| Formula | Symmetry | Theory | Remark | Result | experiment |
|---|---|---|---|---|---|
| stannite-type Cu₂CoSnS₄ | - | r²SCAN | without scattering by spins | κ_ph,a (300 K, r2SCAN BTE) 10.52 W m-1 K-1; r2SCAN lattice thermal conductivity κ_L in the b direction at 300 K from the phonon Boltzmann equation 10.52 W m-1 K-1; κ_L along c at 300 K (r2SCAN-BTE) 9.61 W m-1 K-1; average LTC at 300 K excluding isotope scattering, from r2SCAN Boltzmann transport calculations 10.35 W m-1 K-1; r2SCAN Boltzmann-transport lattice thermal conductivity κ_l along the best-conducting direction at 300 K 10.52 W m-1 K-1 | thermal conductivity = 4.2 W/(m K) (polycrystal, 97% dense, 298 K, laser flash with Dulong-Petit heat capacity) |
| Cu₂CdGeSe₂S₂ | C2, no. 5 | r²SCAN | - | κ_ph,a (300 K, r2SCAN BTE) 3.68 W m-1 K-1; r2SCAN lattice thermal conductivity κ_L in the b direction at 300 K from the phonon Boltzmann equation 3.74 W m-1 K-1; κ_L along c at 300 K (r2SCAN-BTE) 3.95 W m-1 K-1; mean free path above which phonons carry half of the heat at 300 K (Boltzmann transport, r²SCAN) 139.7 nm; average LTC at 300 K excluding isotope scattering, from r2SCAN Boltzmann transport calculations 3.77 W m-1 K-1; 4-phonon to total scattering rate ratio for heat-carrying modes (phonon BTE, r2SCAN, 300 K) 13.7 % | - |
| AgAlSnSe4 | I-4 | r2SCAN+rVV10 | - | κ_ph,a (300 K, r2SCAN BTE) 1.94 W m-1 K-1; r2SCAN lattice thermal conductivity κ_L in the b direction at 300 K from the phonon Boltzmann equation 1.94 W m-1 K-1; κ_L along c at 300 K (r2SCAN-BTE) 2.10 W m-1 K-1; mean free path above which phonons carry half of the heat at 300 K (Boltzmann transport, r²SCAN) 58.9 nm; average LTC at 300 K excluding isotope scattering, from r2SCAN Boltzmann transport calculations 2.01 W m-1 K-1; 4-phonon to total scattering rate ratio for heat-carrying modes (phonon BTE, r2SCAN, 300 K) 18.9 % | - |
| Ra2HgSn | Pmma | r²SCAN | without scattering by electrons; metallic, and in good metals electrons carry most of the heat; the lattice part leaves out scattering by electrons, so may be too high | κ_ph,a (300 K, r2SCAN BTE) 0.59 W m-1 K-1; r2SCAN lattice thermal conductivity κ_L in the b direction at 300 K from the phonon Boltzmann equation 0.48 W m-1 K-1; κ_L along c at 300 K (r2SCAN-BTE) 0.22 W m-1 K-1; average LTC at 300 K excluding isotope scattering, from r2SCAN Boltzmann transport calculations 0.43 W m-1 K-1; r2SCAN Boltzmann-transport lattice thermal conductivity κ_l along the best-conducting direction at 300 K 0.59 W m-1 K-1 | - |
| chalcopyrite CuGaTe2 | I-42d | r2SCAN+rVV10 | - | κ_ph,a (300 K, r2SCAN BTE) 13.16 W m-1 K-1; r2SCAN lattice thermal conductivity κ_L in the b direction at 300 K from the phonon Boltzmann equation 13.16 W m-1 K-1; κ_L along c at 300 K (r2SCAN-BTE) 13.14 W m-1 K-1; mean free path above which phonons carry half of the heat at 300 K (Boltzmann transport, r²SCAN) 193.6 nm; average LTC at 300 K excluding isotope scattering, from r2SCAN Boltzmann transport calculations 13.42 W m-1 K-1; 4-phonon to total scattering rate ratio for heat-carrying modes (phonon BTE, r2SCAN, 300 K) 16.0 % | thermal conductivity = 0.064 W/(cm K) (chalcopyrite), thermal conductivity = 8 W/(m K) (polycrystal, 295 K, laser flash with Dulong-Petit heat capacity) |
| ZrCuSiAs-type LaZnAsO | P4/nmm, no. 129 | r²SCAN | - | κ_ph,a (300 K, r2SCAN BTE) 7.63 W m-1 K-1; r2SCAN lattice thermal conductivity κ_L in the b direction at 300 K from the phonon Boltzmann equation 7.63 W m-1 K-1; κ_L along c at 300 K (r2SCAN-BTE) 3.12 W m-1 K-1; mean free path above which phonons carry half of the heat at 300 K (Boltzmann transport, r²SCAN) 21.5 nm; average LTC at 300 K excluding isotope scattering, from r2SCAN Boltzmann transport calculations 6.17 W m-1 K-1; 4-phonon to total scattering rate ratio for heat-carrying modes (phonon BTE, r2SCAN, 300 K) 7.0 % | - |
| Mg₅ZnSb₄ | I2₁2₁2₁, no. 24 | r²SCAN | - | κ_ph,a (300 K, r2SCAN BTE) 1.80 W m-1 K-1; r2SCAN lattice thermal conductivity κ_L in the b direction at 300 K from the phonon Boltzmann equation 1.73 W m-1 K-1; κ_L along c at 300 K (r2SCAN-BTE) 1.82 W m-1 K-1; mean free path above which phonons carry half of the heat at 300 K (Boltzmann transport, r²SCAN) 89.4 nm; average LTC at 300 K excluding isotope scattering, from r2SCAN Boltzmann transport calculations 1.79 W m-1 K-1; 4-phonon to total scattering rate ratio for heat-carrying modes (phonon BTE, r2SCAN, 300 K) 10.2 % | - |
| BaGdCl₅ | C2/c, no. 15 | r2SCAN+rVV10 | without scattering by spins | κ_ph,a (300 K, r2SCAN BTE) 1.01 W m-1 K-1; r2SCAN lattice thermal conductivity κ_L in the b direction at 300 K from the phonon Boltzmann equation 0.68 W m-1 K-1; κ_L along c at 300 K (r2SCAN-BTE) 1.04 W m-1 K-1; average LTC at 300 K excluding isotope scattering, from r2SCAN Boltzmann transport calculations 0.92 W m-1 K-1; r2SCAN Boltzmann-transport lattice thermal conductivity κ_l along the best-conducting direction at 300 K 1.24 W m-1 K-1 | - |
| Cu₂CdSnTe₂Se₂ | Fmm2, no. 42 | r²SCAN | without scattering by electrons | κ_ph,a (300 K, r2SCAN BTE) 4.44 W m-1 K-1; r2SCAN lattice thermal conductivity κ_L in the b direction at 300 K from the phonon Boltzmann equation 4.30 W m-1 K-1; κ_L along c at 300 K (r2SCAN-BTE) 3.64 W m-1 K-1; average LTC at 300 K excluding isotope scattering, from r2SCAN Boltzmann transport calculations 4.16 W m-1 K-1; r2SCAN Boltzmann-transport lattice thermal conductivity κ_l along the best-conducting direction at 300 K 4.44 W m-1 K-1 | - |
| BeGaBO₄ | R3̄, no. 148 | r²SCAN | - | κ_ph,a (300 K, r2SCAN BTE) 11.81 W m-1 K-1; r2SCAN lattice thermal conductivity κ_L in the b direction at 300 K from the phonon Boltzmann equation 11.81 W m-1 K-1; κ_L along c at 300 K (r2SCAN-BTE) 17.52 W m-1 K-1; mean free path above which phonons carry half of the heat at 300 K (Boltzmann transport, r²SCAN) 120.4 nm; average LTC at 300 K excluding isotope scattering, from r2SCAN Boltzmann transport calculations 13.87 W m-1 K-1; 4-phonon to total scattering rate ratio for heat-carrying modes (phonon BTE, r2SCAN, 300 K) 2.8 % | - |